Calculated properties

Q: What does r²SCAN give for tetragonal magnesium beryllium tin phosphide MgBeSn<sub>2</sub>P<sub>4</sub> in #82 (remark: signs depend on the cell's orientation)?
A: The piezo constant e14 is 0.04 C/m², the piezo constant e15 is -0.02 C/m², the piezo constant e31 is -0.03 C/m² and the piezo constant e36 is 0.01 C/m².

Q: What does r²SCAN give for lakargiite (calcium zirconium oxide)?
A: The mean static relative permittivity ε<sub>s</sub> is 37.4, the mean polar phonon frequency is 73 meV and the average phonon energy is 40 meV.
In experiments on it, the static permittivity is 28 (ceramic, 293 K, at 5 GHz).

Task: estimate the r²SCAN+U result for Ni15O16 in R-3m.
Answer: electron mass m* in the basal (ab) plane 2.8 m_0 and effective electron mass in the c direction 6.1 m_0

Task: estimate the r²SCAN+rVV10 result for RhTeCl in C2/m (remark: without LO-TO splitting).
Answer: highest optical phonon frequency at Γ 249 cm⁻¹
In experiments on RhTeCl (C2/m), the highest zone-centre phonon is 252 cm⁻¹ (powder, film, 295 K, far-infrared transmission).

Task: estimate the r²SCAN result for TaVMoFe in F-43m.
Answer: N(E<sub>F</sub>) 0.57 per eV per atom

Q: What does r²SCAN, corrected for spin-orbit coupling give for tetragonal Rh-Fe-Sn compound Rh<sub>2</sub>FeSn in #139?
A: The ΔH<sub>f</sub> is -0.4 eV/atom.

Q: What does r²SCAN+rVV10 give for P3BrCl14 in I4/m?
A: The hydrostatic pressure coefficient of the energy gap is 113 meV/GPa, the calculated ∂E<sub>g</sub>/∂(ln V) is -1.71 eV and the inverse volume compressibility is 15.2 GPa.

Task: estimate the r²SCAN result for tetragonal strontium palladium phosphide SrPdP in #109.
Answer: calculated band-gap energy 0.0 eV

Task: estimate the r²SCAN+rVV10 result for orthorhombic cesium europium mercury selenide CsEuHgSe<sub>3</sub> in #63.
Answer: Eu-projected spin moment magnitude from a calculation with spin-orbit coupling 6.42 Bohr magnetons

Task: estimate the r²SCAN+D3(BJ)-ATM result for tetragonal ordered Sr<sub>0.5</sub>Ca<sub>0.5</sub>HfN<sub>2</sub> in #99 (remark: doubtful).
Answer: electron band mass 0.35 m_0

Task: estimate the r²SCAN result for tetragonal Rh-Pd-Al compound Rh<sub>3</sub>PdAl<sub>4</sub> in #123 (remark: metallic, and in good metals electrons carry most of the heat).
Answer: Pugh's ductility index (B/G) 2.18, speed of longitudinal sound waves 6.35 km s⁻¹, S-wave velocity V<sub>S</sub> 3.39 km s⁻¹, Debye sound velocity v<sub>D</sub> 3.78 km s⁻¹, θ<sub>D</sub> 473 K and κ<sub>ph</sub>,min 1.3 W/(m·K)

Task: estimate the r²SCAN with HSE06 band edges result for interstitial Li in Rh2O3 in Pbcn.
Answer: (+/0) CTL above the VBM 2.48 eV and (+/0) CTL below the CBM 0.06 eV